Computed values

CuAg3Cl4 (space group I-42m), +1.2% equibiaxial strain in (100)
functional: HSE06 hybrid DFT
cell volume per atom: 25.7 Å³/atom

TiLi2Se3 (space group C2/m)
functional: r2SCAN+rVV10
cell volume per atom: 18.8 Å³/atom

PbS (space group P2_1/c)
functional: r2SCAN+rVV10
cell volume per atom: 26.6 Å³/atom
measured: PbS (Fm-3m): volume 25.91 Å³/atom (150 K, diffraction)

SnGaSbSe5 (space group Pnma)
functional: r2SCAN+rVV10
cell volume per atom: 26.6 Å³/atom

MgZr4C2Bi (space group P-6m2)
functional: r2SCAN meta-GGA
cell volume per atom: 19.0 Å³/atom

Ti4Mo3 (space group Cm), +1% biaxial strain in the (010) plane
functional: DFT (PBEsol)
cell volume per atom: 15.9 Å³/atom

gamma-WO3
functional: r2SCAN meta-GGA
cell volume per atom: 13.4 Å³/atom
measured: volume 13.22 Å³/atom (diffraction)

CuPd4 (space group I4/m)
functional: r2SCAN meta-GGA
cell volume per atom: 14.4 Å³/atom